Simulation summary

We ran DFT (r2SCAN) on the defect chalcopyrite cadmium indium telluride(101) surface and found that its surface formation energy is 0.34 J m⁻².
We ran DFT (r2SCAN) on the Mg_Si defect in Si3N4 glass (site average) (remark: the same calculation in HSE06 failed its lab check in oxides; a learned potential made the glass) and found that its (2-/-) CTL above the VBM is 0.59 eV.
When Hf-Al-La-O-N glass (cation ratio Hf:Al:La = 50:29:21, N/(N+O) = 0.11) is calculated with r²SCAN with HSE06's shift (remark: a learned potential made the glass), the calculated Tauc gap is 4.277 eV and the real part of the refractive index at 633 nm is 2.051.
When YMnInS3 (Cmcm) is calculated with DFT (r2SCAN), the EFG tensor eigenvalue Vzz for Y is 4.91 ×10²¹ V/m², the quadrupole asymmetry parameter for yttrium is 0.41, the EFG tensor eigenvalue Vzz for Mn is -4.44 ×10²¹ V/m², the quadrupole asymmetry parameter for manganese is 0.27, the size of the Mn NMR quadrupolar coupling CQ is 35.4 MHz and the max. NQR freq. (Mn) is 10.5 MHz.
When the Vac_Al^0 defect in Al3Pt2La (P6/mmm) is calculated with DFT (r2SCAN), the change in net spin moment caused by a single vacancy is 0.00 μB.
We ran PET-OMat-S (machine-learned potential) on Pt2PdFe (P4/mmm) and found that its minimum optical phonon frequency ω_min at the Γ point (imaginary modes negative) is 100.9 1/cm.
We ran r²SCAN+U shifted to the HSE06 gap on Co2(SO4)3 (Pbcn) and found that its refractive index in the long-wavelength limit is 1.95, its ion-clamped dielectric constant is 3.81, its index of refraction n for 589 nm light is 2.18, its birefringence in the long-wavelength limit is 0.176, its birefringence (λ = 589 nm) is 0.278 and its direct absorption onset at α = 1 μm⁻¹ is 2.62 eV.
When ScSb2Se2S2Br (C2/m) (uniaxial strain ∥ [010]: +2%, transverse dimensions constant) is calculated with r²SCAN+D3(BJ), the strain energy per atom is 3.180 meV atom⁻¹ and the σ_uniaxial (tensile > 0) is 2.001 GPa.
We ran DFT (r2SCAN) on Cu2MgInS4 (I-42m) and found that its magnetization M is 0.06 μB per atom.
When Ca5SrO6 (C2/m) (-0.5% (001) biaxial strain) is calculated with N12, the volume per atom is 13.9 Å3/atom.
In the lab, C18H12CuN6S4 (P-1) shows a volume of 12.68 Å³/atom (100 K, diffraction). When C18H12CuN6S4 (P-1) is calculated with r²SCAN+rVV10, the volume per atom is 12.3 Å3/atom.
We ran DFT (PBEsol) on the Al2Ti(11-1) surface (C2/m) and found that its electron work function is 4.48 eV.
We ran r²SCAN+rVV10 shifted to the HSE06 gap on Cs4HI2Br (P2/m) and found that its direct absorption onset at α = 1 μm⁻¹ is 4.40 eV, its calculated E_onset − Eg is 0.22 eV, its direct absorption onset at α = 10 μm⁻¹ is 4.59 eV, its direct absorption coefficient at 589 nm is 0.00 per μm and its limiting efficiency of a 0.5-micrometre-thick solar cell based on the direct absorption spectrum is 0.0 %.
In experiments on Bi2Rh3S2 (C2/m), the Debye temperature is 209 K (low-temperature threefold monoclinic superstructure, single crystal, calorimetric, low-temperature specific heat). We ran DFT (r2SCAN) on parkerite-type Bi2Rh3S2 (remark: metallic, and in good metals electrons carry most of the heat) and found that its Pugh's ductility index (B/G) is 2.48, its compressional wave velocity is 3.40 km/s, its transverse sound velocity is 1.74 km/s, its mean sound speed is 1.95 km/s, its Debye temp. is 213 K and its minimum lattice thermal conductivity is 0.52 W/m·K.
We ran DFT (r2SCAN) on ordered Zr0.5Ti0.5O2 (Cmcm) and found that its volume per atom is 13.8 Å3/atom.
When Rh3PrB (Pm-3m) is calculated with DFT (r2SCAN), the elastic tensor component C11 is 320 GPa, the elastic tensor component C12 is 113 GPa and the elastic tensor component C44 is 68.9 GPa.
We ran a photodiode's simulation (drift-diffusion, with HSE06's gap and carriers and r²SCAN+rVV10's spectrum) on ordered InAs0.6P0.4 (Imm2) and found that its photodetector bandwidth is 35.95 GHz, its efficiency-bandwidth product is 35.87 GHz, its photocurrent density at saturation is 4452.6 A/cm² and its quantum efficiency under 850 nm illumination is 100 %.
We ran DFT (r2SCAN) on the BaSiN2(010) surface (Cmce) and found that its depth of the conduction band minimum below the vacuum level in semilocal DFT is -1.79 eV and its surface semilocal ionization energy is 1.63 eV.
We ran hybrid DFT (HSE06) on the Zr_La defect in lanthanum-aluminum-oxygen glass (20 at.% La, 20 at.% Al and 60 at.% O) (site average) (remark: this method missed its lab check; a learned potential made the glass) and found that its Et − EV, vertical transition 0 → +1 is 2.91 eV, its energy separation from the vertical 0 → +1 level up to the conduction band edge is 2.37 eV, its Et − EV, vertical transition -1 → 0 is 3.31 eV and its energy separation from the vertical -1 → 0 level up to the conduction band edge is 1.97 eV.
We ran r²SCANh, of the electrons alone, at long wavelengths on MoLa2O6 (I41/acd) and found that its n_max − n_min is 0.015 and its real part of the refractive index is 2.003.
When CuRb2BrF6 (I4/mmm) is calculated with hybrid DFT (HSE06), the calculated band gap is 1.92 eV.
When C30H32N6NiO4P2S4 (P-1) is calculated with r²SCAN+rVV10, the calculated band gap is 0.60 eV.
We ran DFT (r2SCAN) on dysprosium vanadate (I41/a) (calculated at 600 K) and found that its frequency at which the normalised accumulated lattice thermal conductivity reaches 50% is 65 1/cm and its frequency at which the normalised accumulated lattice thermal conductivity reaches 90% is 292 1/cm.
We ran DFT (r2SCAN) on VTaBaO6 (P3) and found that its Kurtz–Perry effective second-harmonic generation coefficient dKP is 6.64 pm/V, its largest second-harmonic generation d coefficient for all-parallel polarisations is 9.98 pm/V and its Miller's ratio is 0.200 pm/V.
We ran r²SCAN+U+rVV10 on MnCuKCl5 (C2/c) and found that its average atomic basin volume of potassium from Bader analysis is 20.9 Å³, its average atomic basin volume of copper from Bader analysis is 13.7 Å³, its average atomic basin volume of manganese from Bader analysis is 11.0 Å³ and its average atomic basin volume of chlorine from Bader analysis is 30.2 Å³.
When Ti3Gd2Ge4 (Pnma) is calculated with DFT (r2SCAN), the EFG tensor eigenvalue Vzz for Gd is 4.42 ×10²¹ V/m², the quadrupole asymmetry parameter for gadolinium is 0.46, the size of the Gd NMR quadrupolar coupling CQ is 136 MHz and the max. NQR freq. (Gd) is 70.2 MHz.
When InGaSb (In fraction 0.0625)/AlAsSb (Sb fraction 0.8125) grown on GaSb(001) is calculated with HSE06 + SOC, the conduction-band offset (second layer minus the first layer) is 0.386 eV, the valence-band offset (first layer minus the second layer) is 0.555 eV, the calculated band gap of the first layer is 0.499 eV and the calculated band gap of the second layer is 1.441 eV.
We ran DFT (r2SCAN) on Ru4Zr3Y (R-3m) and found that its rigidity modulus is 78.6 GPa, its Young's modulus is 204 GPa, its Poisson's ratio σ is 0.30, its ρ is 8.91 g cm⁻³, its bulk modulus is 170 GPa and its universal anisotropy index A^U is 0.54.
We ran r²SCAN shifted to the HSE06 gap on lithium cadmium borate (P-1) and found that its n at 589 nm along the indicatrix axis 45° from the crystallographic c axis is 1.70, its n(589 nm) at 23° from the a axis is 1.78 and its refractive index at 589 nm nearly normal to the ac plane is 1.78.
We ran DFT (r2SCAN) on the AlCuTeS(101) surface (I212121) (Te-terminated, with Al beneath, from the bulk band edges) and found that its surface IP is 5.10 eV.
We ran optB88-vdW on HgGeSb2 (R-3m) and found that its minimum optical phonon frequency ω_min at the Γ point (imaginary modes negative) is 79.16 1/cm.
We ran PBE+D3 on hexagonal YAlO3 (P63/mmc) and found that its calculated band gap is 3.69 eV.